Calculated properties

C5H5ClN4 (Cmce)
functional: HSE
calculated direct gap Eg^dir: 3.95 eV
calculated Eg^SOC: 3.89 eV

Dy2O3 (Ia-3)
functional: GW (G₀W₀@r2SCAN)
remark: 4f levels left out
calculated direct gap Eg^dir: 6.09 eV
quasiparticle residue at the top of the valence band: 0.77
spectral weight of the quasiparticle peak at the CBM: 0.85
measured: band gap = 4.9 eV (optical edge)

NaCl-type NdN, at the r²SCAN equilibrium geometry
functional: HSE
remark: 4f levels left out
calculated direct gap Eg^dir: 0.71 eV

Na3(SeO4)F (P-43m, #215)
functional: HSE
calculated direct gap Eg^dir: 6.44 eV
calculated Eg^SOC: 6.21 eV

CrP5O15 (P21/m)
functional: HSE
calculated direct gap Eg^dir: 1.51 eV

RbCuCdSe2 (Cmme, #67)
functional: HSE
calculated direct gap Eg^dir: 2.98 eV
calculated Eg^SOC: 2.62 eV

BaLaSbO5 (P-1, #2)
functional: r²SCAN
calculated direct gap Eg^dir: 3.89 eV

Sc2Se2S (Fddd)
functional: HSE
calculated direct gap Eg^dir: 1.62 eV

(ClOF2)(PF6) (Pna21, #33)
functional: HSE
calculated direct gap Eg^dir: 5.54 eV

PtSe (P42/mmc, #131)
functional: HSE
calculated direct gap Eg^dir: 1.26 eV

ZnBeS2 (R3m, #160)
functional: HSE
calculated direct gap Eg^dir: 4.49 eV

pseudowollastonite-type BaGeO3
functional: HSE
calculated direct gap Eg^dir: 5.47 eV
calculated Eg^SOC: 5.41 eV

LaCdB5O10 (P21/c, #14)
functional: HSE
calculated direct gap Eg^dir: 6.52 eV
calculated Eg^SOC: 6.47 eV

Fr2NiBr5 (I4mm)
functional: HSE
calculated direct gap Eg^dir: 1.06 eV

AcBeGeH (P3m1, #156)
functional: HSE
calculated direct gap Eg^dir: 1.61 eV
calculated Eg^SOC: 0.85 eV
calculated direct gap Eg,dir with spin-orbit coupling included: 1.47 eV

NaCuZrSe3 (Pnma, #62)
functional: HSE
calculated direct gap Eg^dir: 1.03 eV
calculated Eg^SOC: 0.99 eV
measured: optical gap = 1.0 eV (at an unstated temperature, by diffuse reflectance, on a powder)